Calculated properties

Ta5W17GeBi in No. 107 was studied in r2SCAN, where its atomic volume equals 17.1 Å³/atom.
Within PBEsol, MgScAl6 in P4/mmm (-1% biaxial strain in the (001) plane) is found to have an atomic volume of 17.0 Å³/atom.
Y3CuSnSe7 in No. 173 was studied in PET-OMAD-S (machine-learned potential), where its atomic volume equals 23.2 Å³/atom.
Zr4BN3 in No. 221 was studied in r2SCAN+SOC, where its atomic volume equals 12.6 Å³/atom.
Zn3Hg2Te5 in No. 160 was studied in LDA, where its atomic volume equals 29.9 Å³/atom.
Within WC, Rb2KTeH in P4/mmm is found to have an atomic volume of 32.6 Å³/atom.
Within r2SCAN, Ag6CdF12 in No. 148 is found to have an atomic volume of 14.9 Å³/atom.
Pd2Co3NiSn8 in P1 was studied in HSE06, where its atomic volume equals 18.3 Å³/atom.
SrThBr6 in No. 12 was studied in r2SCAN+rVV10, where its atomic volume equals 37.4 Å³/atom.
C3Si in No. 51 was studied in PBEsol, where its atomic volume equals 8.0 Å³/atom.
Within r2SCAN, Al3Mo2Cu in No. 123 (+2% equibiaxial strain in (001)) is found to have an atomic volume of 15.2 Å³/atom.
LaCu3O6 in C2/m was studied in r2SCAN, where its atomic volume equals 12.6 Å³/atom.
FeAu in R-3m (spins ferromagnetic) was studied in r2SCAN, where its atomic volume equals 15.1 Å³/atom.
C26H36N2O4 in No. 2 was studied in r2SCAN+rVV10, where its atomic volume equals 8.2 Å³/atom.
LaCuZrN2 in No. 156 was studied in r2SCAN, where its atomic volume equals 18.2 Å³/atom.
Within r2SCAN, LiNb13O33 in No. 12 is found to have an atomic volume of 14.1 Å³/atom.
Zr5CuIn4 in No. 123 was studied in r2SCAN, where its atomic volume equals 20.9 Å³/atom.
Al4N3P in No. 8 was studied in r2SCAN, where its atomic volume equals 12.6 Å³/atom.
cubic BaNbO3 (-1% equibiaxial strain in (110)) was studied in PET-OMAD-S (machine-learned potential), where its atomic volume equals 13.4 Å³/atom. Experiment gives unstrained BaNbO3 (Pm-3m) a volume of 13.18 Å³/atom (diffraction).
CrF6 in R-3 (at 2 GPa) was studied in r2SCAN+rVV10, where its atomic volume equals 10.9 Å³/atom.
MgNi2Al3 in P4/mmm was studied in r2SCAN, where its atomic volume equals 14.0 Å³/atom.
MoN in No. 62 was studied in rSCAN, where its atomic volume equals 10.0 Å³/atom. As measured, MoN (P63mc) has a volume of 10.01 Å³/atom (diffraction).
Within r2SCAN, Mn2FeCoNi2 in No. 156 is found to have an atomic volume of 12.0 Å³/atom.
Within r2SCAN, Sc2InAlN4 in P2/m (+1.2% uniaxial strain along [100]) is found to have an atomic volume of 11.1 Å³/atom.